r²SCAN gives monoclinic Mn₂Sc₂Si₂C (C2/m) (remark: metallic, and in good metals electrons carry most of the heat) a bulk over shear modulus of 1.62, a longitudinal sound speed of 7.46 km/s, a transverse sound speed of 4.34 km/s, a mean sound speed of 4.81 km/s, a Debye temperature of 593 K and a minimum lattice thermal conductivity of 1.5 W/(m K).
SevenNet-l3i5 (machine-learned potential) gives orthorhombic GaRuAl (Pmmm) (remark: without LO-TO splitting) a highest zone-center phonon frequency of 414 cm-1.
HSE06 predicts that a random substitutional alloy of Sc₂Te₁.₅Se₁.₅ (Fddd) has a calculated band gap of 0.9 eV.
r²SCAN gives hexagonal Zn₂CoLa₆ (P6̄2m) a plasma frequency of 2.53 eV, a rms Fermi velocity of 2.48 ×10⁵ m/s, a resistivity times mean free path of 20.7 ×10⁻¹⁶ Ω m², a lowest plasma frequency of 2.08 eV, a highest plasma frequency of 3.25 eV and a resistivity times mean free path along best axis of 12.1 ×10⁻¹⁶ Ω m².
HSE06 predicts that W replacing Ni (site 1 of 2) in rhombohedral Ni₄BaO₈ (R3̄m) (6.25% W doping) has a net spin moment of the cell of 10 μB and a largest spin moment on one atom of 1.118 μB.
r2SCAN+rVV10 gives orthorhombic ThCuFrTe₃ (Cmcm) a band centre from the valence band top (filled shells, Te 5s) of -10.54 eV, an electrons per atom (filled shells, Te 5p) of 4.6 and a band centre from the valence band top (filled shells, Te 5p) of -2.07 eV.
r²SCAN gives orthorhombic Al₅CuTi₂ (Cmmm) an electron-phonon coupling constant λ of 0.167 and an electrons' mean free path at 300 K of 17.55 nm.
r²SCAN predicts that Hf3Ge2 (P4/mbm) (at 300 K) (remark: metallic, and in good metals electrons carry most of the heat; the lattice part leaves out scattering by electrons, so may be too high) has an electronic thermal conductivity by Wiedemann Franz at 300 K of 16 W/(m K), a lattice thermal conductivity (a) of 12 W/(m K), a lattice thermal conductivity (b) of 12 W/(m K) and a lattice thermal conductivity (c) of 12 W/(m K).
EAM (force field) predicts that tetragonal AuTa (P4/nmm) (remark: doubtful: it relaxed to a cell whose proportions differ from the given one's by over 8%) has a lowest optical phonon at the zone centre (negative if imaginary) of 79.94 cm⁻¹.
PBEsol+DMFT predicts that tetragonal WNb₂(001) surface (I4/mmm) (thickness t = 4.9 Å) has a largest lasting moment of a d shell in the paramagnet of 0.169 μB, a largest instantaneous moment of a d shell of 1.773 μB and a mass enhancement of the quasiparticles of 1.132.
HSE06 gives Ba3Lu4O9 (R3) (-2.4% biaxial strain in the (10-10) plane) a calculated band gap of 5.1 eV. As measured, unstrained Ba3Lu4O9 (R3) has a band gap of 5.64 eV (powder, diffuse reflectance).
r2SCAN+U predicts that monoclinic SrFe₃P₄O₁₄ (P2₁/c) has a vibrational free energy (50 K) of 89 meV/atom, a vibrational free energy (100 K) of 88 meV/atom, a vibrational free energy (200 K) of 80 meV/atom, a vibrational free energy (298 K) of 66 meV/atom, a vibrational free energy (600 K) of -9 meV/atom and a vibrational free energy (1000 K) of -161 meV/atom.
r²SCAN gives cubic NbHfMg₃La₃O₁₂ (Ia3̄) a shear modulus of 73 GPa and a Young's modulus of 186 GPa.
r²SCAN predicts that CoV (Pm-3m) has a lattice constant a of 2.889 Å, a density of 7.567 g/cm³, a mean distance to the nearest neighbour of 2.502 Å and a shortest distance between two atoms of 2.502 Å.
r²SCAN gives trigonal Na₂KH₃ (P3̄m1) a formation energy of -0.3 eV/atom.
r²SCAN gives monoclinic CsTi₃O₁₉P₅ (Cm) a powder d of 2.53 pm/V, a largest d with pump and harmonic polarised alike of 4.68 pm/V and a Miller ratio of 0.236 pm/V.